DFT (r2SCAN) gives Mg2Zr3TaN6 [C2/m] a DOS at E_F with SOC of 0.28 per eV per atom and a cohesive energy including spin-orbit coupling of 6.30 eV per atom.
Boltzmann equation in r2SCAN gives lanthanum arsenate (LaAsO4) [I41/amd] (temperature: 300) a r2SCAN BTE lattice thermal conductivity at 300 K, averaged over x, y and z of 9.22 W/mK, a lowest directional κ_L at 300 K (r2SCAN) of 7.90 W/mK, a lattice thermal conductivity anisotropy ratio κ_max/κ_min at 300 K (BTE, r2SCAN) of 1.48, a r2SCAN Boltzmann-equation mean phonon linewidth relative to frequency at 300 K of 1.33 % and a fraction of the phonon thermal conductivity carried by interband tunneling at 300 K (r2SCAN BTE) of 3.40 %.
DFT (r2SCAN) gives Ba3Pd8In [R3m] a formation energy of -0.56 eV per atom.
In the lab, Er2Si2O7 (C2/m) shows a thermal conductivity of 4.6 W/(m K) (polycrystal, 295 K, steady-state thermoreflectance). DFT (r2SCAN) predicts that C-type erbium disilicate has a κ_ph,a (300 K, r2SCAN BTE) of 10.74 W/mK, a b-axis κ_l at T = 300 K obtained by solving the BTE with the r²SCAN functional of 6.54 W/mK, a lattice thermal conductivity along the c axis at 300 K (BTE, r2SCAN) of 8.40 W/mK, a Λ_50 at 300 K (phonon BTE, r2SCAN) of 62.6 nm, an average LTC at 300 K excluding isotope scattering, from r2SCAN Boltzmann transport calculations of 8.67 W/mK and a 4-phonon to total scattering rate ratio for heat-carrying modes (phonon BTE, r2SCAN, 300 K) of 11.6 %.
r2SCAN+rVV10 gives Th4GeAsSe2 [P2/m] an intraband plasma frequency of 4.75 eV, a Fermi-surface rms average of v_F of 6.26 ×10⁵ m/s, a resistivity–mean free path product (ρλ) of 14.4 ×10⁻¹⁶ Ω m², a lowest free-carrier plasma energy of 4.66 eV, a max. plasma freq. of 4.91 eV and an electrical resistivity times electron mean free path (ρ·λ) for transport along the best axis of 14.0 ×10⁻¹⁶ Ω m².
DFT (r2SCAN) predicts that Y2PdSi3 [Fmmm] has an intraband plasma frequency of 3.29 eV, a Fermi-surface rms average of v_F of 4.32 ×10⁵ m/s, a resistivity–mean free path product (ρλ) of 20.6 ×10⁻¹⁶ Ω m², a lowest free-carrier plasma energy of 3.14 eV, a max. plasma freq. of 3.53 eV and an electrical resistivity times electron mean free path (ρ·λ) for transport along the best axis of 17.8 ×10⁻¹⁶ Ω m².
hybrid DFT (HSE06) gives the (111) surface plane of Mn2Rh6B [Fm-3m] (8.9 Å thick film) an average DOS within approximately ±0.2 eV of the Fermi level of 0.469 states/eV per atom, a spin polarisation of the electronic states near the Fermi level of 1.97 % and a maximum atom-resolved spin moment of 4.571 μ_B.
r2SCAN+rVV10 with HSE06 band edges gives Si_Ga in HgGa4As4Se [R3m] (3a site at (0, 0, 0.4)) a transition level ε(0/+) measured from the VBM of 0.98 eV and a transition level ε(0/+) measured down from the CBM of 0.00 eV.